Task: estimate the r²SCAN result for Y6As3P2S (space group C2/m) (remark: metallic, and in good metals electrons carry most of the heat).
Answer: Pugh ratio (K/G) 1.42, longitudinal wave velocity 5.82 km s⁻¹, transverse sound velocity 3.51 km s⁻¹, average sound speed v_avg 3.88 km s⁻¹, Debye temperature 403 K and amorphous limit of the lattice thermal conductivity 0.87 W/(m·K)

Q: What does r²SCAN give for BaSrPd2Ga2 (space group P-3m1)?
A: The Pd–Ga nearest-neighbor distance is 2.53 angstrom, the Sr–Pd nearest-neighbor distance is 3.36 angstrom and the Ba–Ga nearest-neighbor distance is 3.52 angstrom.

Task: estimate the optB88-vdW result for GaAl3P2Sb2 (space group Amm2) (-3% uniaxial strain along [001]).
Answer: theoretical lowest direct band-gap energy E_dir 0.592 eV

Q: What does r²SCAN give for the (111) surface of HfTeO5 (space group Cc)?
A: The surface energy is 1.03 J/m².

Task: estimate the r2SCAN+rVV10 result for Cs2MgHf2Te6 (space group C2/m).
Answer: band center ε_5p − E_VBM of occupied Te states -2.28 eV

Task: estimate the r2SCAN+U shifted to the HSE06 gap result for BaNi2(AsO4)2 (space group R-3).
Answer: energy at which direct absorption first reaches 1 per micrometre 5.44 eV, theoretical energy difference ΔE (absorption onset minus band gap) 0.55 eV, energy at which direct absorption first reaches 10 per micrometre 5.66 eV, α at 589 nm (direct transitions only) 0.00 per μm and maximum theoretical PV efficiency for a 0.5-micrometer-thick absorber (direct absorption only) 0.0 %

Task: estimate the r²SCAN result for Sr6Ru3O14 (space group P3).
Answer: magnetization M 0.00 Bohr magnetons per atom

Task: estimate the PBEsol+DMFT result for MnNi6In (space group P4/mmm).
Answer: maximum long-time d-shell magnetic moment in the paramagnetic phase 3.350 μB and instantaneous d-shell moment (maximum over sites) 3.561 μB

Q: What does r²SCAN give for AgZn3Al2 (space group Pmc2_1)?
A: The ε2 at 3 eV excluding the intraband (Drude) term is 9.8 and the ε2 at 5 eV excluding the intraband (Drude) term is 1.8.

Q: What does r2SCAN+U give for Na7Co2O6 (space group Cc)?
A: The convex hull distance ΔE_hull is 5 meV/atom and the D_calc is 2.93 g/cm³.

Task: estimate the r2SCAN+rVV10 with HSE06 band edges result for Pm-3m SrZrO3(100) on P4mm BaTiO3(100).
Answer: valence-band edge of SrZrO3 above that of BaTiO3 -0.16 eV and conduction-band edge of SrZrO3 above that of BaTiO3 1.40 eV

Q: What does r2SCAN+rVV10 give for KInAs (space group C2/m)?
A: The K-site Vzz is 1.12 ×10²¹ V/m², the EFG asymmetry (K) is 0.90, the abs(CQ) for K is 1.64 MHz, the highest pure quadrupole resonance frequency of potassium is 0.923 MHz, the In-site Vzz is -6.29 ×10²¹ V/m² and the EFG asymmetry (In) is 0.73.

Q: What does r2SCAN+rVV10 give for TaGa (space group P4/mmm)?
A: The ⟨γ⟩_Wulff is 1.89 J/m², the equilibrium morphology flatness is 1, the elongation ratio of the Wulff shape is 1.12, the sphericity of the Wulff shape is 0.91 and the energy of formation for a particle 5 nanometres in size is 0.082 eV/atom.

Q: What does r²SCAN give for a (001)-oriented surface of Gd5Y11O24 (space group P1) (GdO3-terminated, with Gd2YO3 beneath, from the bulk band edges)?
A: The surface ionisation energy is 4.82 eV.

Q: What does r2SCAN+rVV10 give for Ba2Y3Se6 (space group C2/m)?
A: The ε2 at 3 eV excluding the intraband (Drude) term is 0.54 and the ε2 at 5 eV excluding the intraband (Drude) term is 5.5.

Task: estimate the r²SCAN result for VAlB4 (space group Immm).
Answer: 3d-projected local density of states at the Fermi level per eV per vanadium atom 0.87, 3p-projected local density of states at the Fermi level per eV per aluminum atom 0.024 and 2p-projected local density of states at the Fermi level per eV per boron atom 0.079

Q: What does r2SCAN shifted to the HSE06 gap give for Yb2Si5N8 (space group Cc)?
A: The theoretical energy difference ΔE (absorption onset minus band gap) is 0.13 eV, the energy at which direct absorption first reaches 10 per micrometre is 2.96 eV, the α at 589 nm (direct transitions only) is 0.00 per μm and the maximum theoretical PV efficiency for a 0.5-micrometer-thick absorber (direct absorption only) is 15.9 %.

Task: estimate the SOGGA11 result for C28H15N5 (space group P-1) (at 1.5 GPa).
Answer: near-Fermi-level density of states (DOS, window half-width ≈ 0.4 eV) 0.104 states/eV per atom

Q: What does r²SCAN give for Y2C electride (space group R-3m) (+1.6% biaxial strain in the (0001) plane)?
A: The volume per atom is 23.8 Å³ per atom.
In the lab, unstrained Y2C (R-3m) shows a volume of 22.71 Å³/atom (diffraction).

Q: What does r2SCAN+rVV10 with HSE06 band edges give for Cd-site In in CdMoTeO6 (space group P-42_1m) (under the most favorable growth conditions for the defect) (remark: further charges may be stable)?
A: The defect formation energy at the valence band maximum (q = +1) is -2.62 eV.

Q: What does r2SCAN+rVV10 give for Rb3Ac2US6 (space group C2/m)?
A: The convex hull distance ΔE_hull is 10 meV/atom, the E_coh is 4.92 eV/atom, the D_calc is 5.04 g/cm³ and the heat of formation with spin-orbit effects included is -2.019 eV/atom.

Task: estimate the r²SCAN result for LiMg2RuH7 (space group P63/mmc).
Answer: shear modulus μ 41.4 GPa, Young's modulus E 101 GPa, ν 0.21, D_calc 2.71 g/cm³, bulk modulus under hydrostatic loading 58.3 GPa and universal anisotropy factor AU 0.13

Task: estimate the HSE result for O on N's site next to Si on N's site in β-Si3N4 (space group P63/m) (remark: the host may rearrange around O_N(-1)).
Answer: E_bind (O_N′ + Si_N′ -> (O_N-Si_N)′′, positive = bound) 0.36 eV

Q: What does r2SCAN shifted to the HSE06 gap give for LiEu4(CN2)3I3 (space group P6_3/mmc)?
A: The theoretical energy difference ΔE (absorption onset minus band gap) is 0.07 eV, the energy at which direct absorption first reaches 10 per micrometre is 2.94 eV, the α at 589 nm (direct transitions only) is 0.00 per μm and the maximum theoretical PV efficiency for a 0.5-micrometer-thick absorber (direct absorption only) is 15.3 %.

Task: estimate the r2SCAN+rVV10 result for the (110) surface of Cd2SeS (space group I-42d) (ending in Cd2SeS over Cd2SeS).
Answer: outward relaxation of surface Cd atoms relative to the slab center -0.49 angstrom, outward relaxation of surface Se atoms relative to the slab center 0.23 angstrom and outward relaxation of surface S atoms relative to the slab center 0.14 angstrom

Q: What does r2SCAN+rVV10 give for CsTlRuO4 (space group I-4)?
A: The Ru-site Vzz is 2.93 ×10²¹ V/m², the EFG asymmetry (Ru) is 0.00, the abs(CQ) for Ru is 32.6 MHz, the highest pure quadrupole resonance frequency of ruthenium is 9.78 MHz, the O-site Vzz is 9.08 ×10²¹ V/m² and the EFG asymmetry (O) is 0.03.

Task: estimate the r²SCAN result for Ti5TaRh4 (space group P4/mmm).
Answer: reflectivity for light of wavelength 450 nm 47 %, reflectivity for light of wavelength 550 nm 46 %, reflectivity for light of wavelength 633 nm 48 % and reflectivity for light of wavelength 650 nm 49 %

Task: estimate the r²SCAN result for Y3Mg3CuGaAl (space group P-6).
Answer: ε2 at 3 eV excluding the intraband (Drude) term 8.5 and ε2 at 5 eV excluding the intraband (Drude) term 6.8

Task: estimate the r²SCAN result for ordered ScPdGa0.5Al1.5 (space group Cm).
Answer: L* value 78, colour parameter a* 1, colour coordinate b* 6 and C* (CIELAB color) 6

Task: estimate the r2SCAN+U result for BiNi4O8 (space group R-3).
Answer: 6s-projected local density of states at the Fermi level per eV per bismuth atom 0.014, 6p-projected local density of states at the Fermi level per eV per bismuth atom 0.002, 3d-projected local density of states at the Fermi level per eV per nickel atom 0.048 and 2p-projected local density of states at the Fermi level per eV per oxygen atom 0.064

Task: estimate the r²SCAN result for Ba2AuGa5 (space group Cmcm).
Answer: ⟨V_Bader⟩(Ba) 27.1 Å³, ⟨V_Bader⟩(Au) 32.2 Å³ and ⟨V_Bader⟩(Ga) 23.3 Å³

Q: What does r²SCAN give for LaRhAg (space group Cmcm)?
A: The 5d-projected local density of states at the Fermi level per eV per lanthanum atom is 0.58, the 4f-projected local density of states at the Fermi level per eV per lanthanum atom is 0.059, the 4d-projected local density of states at the Fermi level per eV per rhodium atom is 0.40 and the 4d-projected local density of states at the Fermi level per eV per silver atom is 0.028.